Computed values

the study of adsorption in HSE06 (starting from r²SCAN's structures) gives the W₃Mo(110) surface in Fm3̄m an O adsorption energy (HSE06) of -1.85 eV, a N adsorption energy (HSE06) of -2.24 eV and an E_ads(N) − E_ads(O) (HSE06) of -0.389 eV.

DFT (r2SCAN) predicts that Ti5Mo3Fe11 in P-6m2 has a volumetric mass density of 7.41 g/cm^3, an energy above the convex hull of competing phases of 51 meV/atom, a cohesive energy of the solid of 4.95 eV per atom and a density of states at the Fermi energy of 0.68 per eV per atom.

DFT (r2SCAN) gives MgCd₂RuO₆ in P2₁/c a volume of 11.2 Å³ per atom.

r²SCAN+rVV10 with HSE06 band edges predicts that the S vacancy in YPSe₃S in P1̄ (defect formation energy minimized over growth conditions) (remark: further charges may be stable) has a formation energy (EF = Eg/2) of 1.23 eV.

Experiment gives unstrained Ba2SnO4 (I4/mmm) a volume of 16.17 Å³/atom (diffraction). optB88-vdW predicts that Ruddlesden-Popper dibarium stannate (biaxially strained by -0.8% in the (001) plane) has a volume of 17.1 Å³ per atom.

r²SCAN+rVV10 with HSE06 band edges gives the Sc vacancy in Na₃NdSc₂Te₆ in C2/m (remark: further charges may be stable; 4f levels left out) a (+/2-) charge transition level above the VBM of 0.46 eV, a (+/2-) charge transition level below the CBM of 1.06 eV, a (2-/3-) charge transition level above the VBM of 0.62 eV and a (2-/3-) charge transition level below the CBM of 0.90 eV.

r²SCAN+rVV10 predicts that Tl₄Bi₃SbSe₈ in R3̄m has an E_hull of 2 meV/atom, a cohesive energy of the solid of 3.07 eV per atom, a volumetric mass density of 7.82 g/cm^3 and a DFT+SOC formation energy of -0.389 eV per atom.

strained cells' levels (r²SCAN, without spin-orbit coupling) predicts that AgCuSiTe₃ in Cc (temperature: 600, bands: hse06, carriers: holes, doping: 19) has a valence-band deformation potential of 2.7 eV.

r²SCAN+rVV10 gives an AuSn₄(001)/Al₄C₃(0001) junction (remark: this method failed a lab check: work of separation) a work of separation of 0.65 J m-2.

HISS predicts that the RaCa₂As₂(112̄0) surface in P3̄m1 (t_film = 7.3 Å) has a surface electron affinity of 2.69 eV.

hybrid DFT (HSE06) predicts that Cd3SnS3Se in P4/mmm has a calculated electronic band gap of 0.00 eV.

hybrid DFT (HSE06) predicts that TlH2N in P21/m (+1.5% biaxial strain in the (001) plane) (remark: doubtful: a label or description may not fit the structure that was computed) has a calculated minimum direct energy gap of 1.904 eV.

PBE0 predicts that a La–Si defect pair (La_Zr–Si_Hf) in HfZrO₄ (hafnium zirconate) in Pc (chemically ordered alloy) (remark: the host may rearrange around La_Zr–Si_Hf(+1)) has a (+/0) charge transition level above the VBM of 1.28 eV.

r²SCAN+rVV10 gives a-Ga₂₄Se₇₆ (remark: a learned potential made the glass; its conductivities tend to be high) a Cahill-Pohl minimum thermal conductivity at room temperature of 0.29 W/m·K, a high-T Cahill-Watson-Pohl minimum thermal conductivity of 0.30 W/m·K, a longitudinal sound speed cL of 2.36 km/s and a transverse acoustic velocity of 1.31 km/s.

DFT (r2SCAN) predicts that Na₃GaB₄O₉ in P2₁/m has a strongest IR peak position of 1355 cm-1, an absolute infrared intensity of the most intense band of 1388 km/mol, a total integrated IR intensity of 10940 km/mol and a wavenumber of the highest-lying longitudinal polar phonon of 1454 cm-1.

DFT (r2SCAN) predicts that Mn₃Pt₅ in P2/m has a density of states within about 0.4 eV of the Fermi energy of 0.514 states/eV per atom and a largest on-site spin moment of 3.969 μ_B.

DFT-LDA predicts that BaAg₂TiTeS₂Se in P1 has an electron band mass of 1.30 m_e.

DFT (r2SCAN) predicts that La₂TiRh₃P₄ in P4̄m2 has a dip position in the reflection spectrum of 670 nm and a dip reflectivity R_dip of 44 %.

MACE-MPA-0 (machine-learned potential) predicts that Ti4PAsBiSb in P2/m has a volume of 19.1 Å³ per atom.

hybrid DFT (HSE06) predicts that Co(NH₃)₂Cl₂ in C2/m has a maximum absolute local magnetic moment on Co (atomic-sphere integration) of 2.59 μ_B.

hybrid DFT (HSE06) gives Al on Sn's site in Sr2SnO4 in Cmce an acceptor ionization energy (0/-) of 1.07 eV and a (0/-) charge transition level below the CBM of 3.53 eV.

DFT (r2SCAN) gives Sr₂ZnIn₃ in Pmm2 a real part of the relative permittivity at 633 nm of -13 and an imaginary part of the dielectric function at 633 nm of 18.

DFT (PBEsol) gives Ca₄HgSe₅ in R3̄m a directionally averaged hole effective mass (harmonic mean) of 0.422 m_e.

DFT (r2SCAN) gives the YSnGe(021) surface in Cmcm a surface energy of 0.90 J m-2.

MACE-MPA-0 (machine-learned potential) gives Tl₂Au₂Se₃S in Amm2 (+1.2% strain applied along the [010] axis) (remark: without LO-TO splitting) a highest-frequency Γ mode without LO–TO splitting of 291 cm-1.

r²SCAN+U gives Ba₂CuIrO₆ in I4/mmm a Vzz at the Ba nucleus of 0.28 ×10²¹ V/m², an absolute value of eQV_zz/h at the barium nucleus of 1.62 MHz, a highest ν_NQR(Ba) of 0.810 MHz, a Vzz at the Cu nucleus of -21.2 ×10²¹ V/m² and an EFG asymmetry (Cu) of 0.01.

HSE06 with spin–orbit coupling gives electrons in CaBiO3 in P21/c a thermoelectric power (TEP) at room temperature with doping of 1e+18 per cubic centimetre of -426 μV K⁻¹, a thermoelectric power (TEP) at room temperature with doping of 1e+19 per cubic centimetre of -235 μV K⁻¹, a thermoelectric power (TEP) at room temperature with doping of 1e+20 per cubic centimetre of -94 μV K⁻¹ and a thermoelectric power (TEP) at room temperature with doping of 1e+21 per cubic centimetre of -46 μV K⁻¹.

DFT (r2SCAN) predicts that RbLuO2 in R-3m has a root-mean-square displacement of Rb along one axis at 0 K of 0.045 Å, a root-mean-square displacement of Lu along one axis at 0 K of 0.029 Å and a root-mean-square displacement of O along one axis at 0 K of 0.056 Å.

DFT (r2SCAN) gives Hf₈Ti₂FeSb₅ in I422 an absolute value of eQV_zz/h at the titanium nucleus of 21.1 MHz, a highest ν_NQR(Ti) of 4.52 MHz, a Vzz at the Fe nucleus of 2.72 ×10²¹ V/m² and an EFG asymmetry (Fe) of 0.00.

DFT (r2SCAN) gives AlB₃N₃As in R3m a volume of 8.9 Å³ per atom.

rev-vdW-DF2 gives Mo5S12 in C2 (no spin) a volumetric mass density of 2.78 g/cm^3 and a density of states at the Fermi energy of 0.609 per eV per atom.

PET-OMat-S (machine-learned potential) predicts that the neutral Cs vacancy in CsGaSe₂ in C2/c (pure-element reservoirs, 32-atom supercell) has a formation energy E_f of 2.67 eV.